Simulation summary

formula	symmetry	case	functional	remark	result	expt.
kilchoanite (tricalcium disilicate)	-	-	r2SCAN	signs depend on the cell's orientation	Pockels coefficient r<sub>33</sub> -0.70 pm/V; Pockels coefficient r<sub>23</sub> 0.46 pm/V; Pockels coefficient r<sub>42</sub> 0.42 pm/V; Pockels coefficient r<sub>13</sub> 0.06 pm/V; Pockels coefficient r<sub>51</sub> 0.02 pm/V	-
amorphous Ge18S82	-	-	a learned potential	-	mass density (ρ) 2.266 g/cm³; total atomic number density 34.67 atoms/nm³; average coordination number 2.366	-
δ-erbium(III) sulfide	P2<sub>1</sub>/m, #11	-	HSEsol	-	V/N 22 Å3/atom	volume = 22.95 Å³/atom (diffraction)
LaMo<sub>3</sub>(BO<sub>3</sub>)<sub>4</sub>	R32, #155	-	r²SCAN+U	-	Pugh's ratio B/G 3.76; longitudinal speed of sound 6.81 km/s; transverse elastic wave velocity v<sub>t</sub> 3.02 km/s; average sound velocity 3.41 km/s; T<sub>Debye</sub> 452 K; κ<sub>min</sub> 1.4 W/m·K	-
Ba<sub>2</sub>HgTe<sub>3</sub>	Pnma, #62	temperature: 300	r2SCAN	-	highest principal lattice thermal conductivity (LTC) at 300 K from an r2SCAN phonon BTE calculation 0.74 W/m·K; average lattice thermal conductivity κ<sub>L</sub> at 300 K without isotope scattering (Boltzmann transport equation, r2SCAN) 0.58 W/m·K; relative weight of four-phonon processes in the scattering of heat-conducting phonons at 300 K (r2SCAN Boltzmann transport) 10.1 %; phonon mean free path at 50% cumulative lattice thermal conductivity at 300 K (BTE, r2SCAN) 14.7 nm; lattice thermal conductivity along the a axis at 300 K from the Boltzmann transport equation with r2SCAN 0.54 W/m·K; b-axis lattice thermal conductivity at 300 K from the Boltzmann transport equation with r2SCAN 0.74 W/m·K	-
TiMo<sub>2</sub>Cr	P4/mmm, #123	-	PBEsol	-	N(E) within ~0.2 eV of E<sub>F</sub> 0.760 states/eV per atom; average v<sub>F</sub> 5.231 10⁵ m/s; isotropic shear modulus μ (Hill approximation) 80.96 GPa; VRH-averaged elastic modulus E 216.9 GPa; elastic constant C<sub>11</sub> 376.7 GPa; elastic constant C<sub>12</sub> 166.4 GPa	-
Nb<sub>3</sub>Pt<sub>4</sub>	I4/mmm, #139	-	PBEsol	-	B<sub>0</sub> 246 GPa	-
NpCl<sub>2</sub>F	Cm, #8	-	r²SCAN+rVV10	-	V/N 23 Å3/atom	-
Ca<sub>3</sub>HfGeO<sub>7</sub>	I4mm, #107	-	SCAN	-	m<sub>e</sub>* 0.53 m0	-
LaOsSi	P4/nmm, #129	-	r2SCAN	-	λ<sub>dip</sub> (reflectance) 710 nm; reflectance R(λ<sub>dip</sub>) 36 %	-
MgScAu<sub>2</sub>Si<sub>2</sub>	P-6m2, #187	-	MACE-MPA-0 (machine-learned potential)	-	V/N 18 Å3/atom	-
Ca<sub>4</sub>AgAu<sub>5</sub>	P4/mmm, #123	-	r2SCAN	-	hyperbolic window width 0.00 eV; mean imaginary part of the interband dielectric function from 800 to 2500 nm 20	-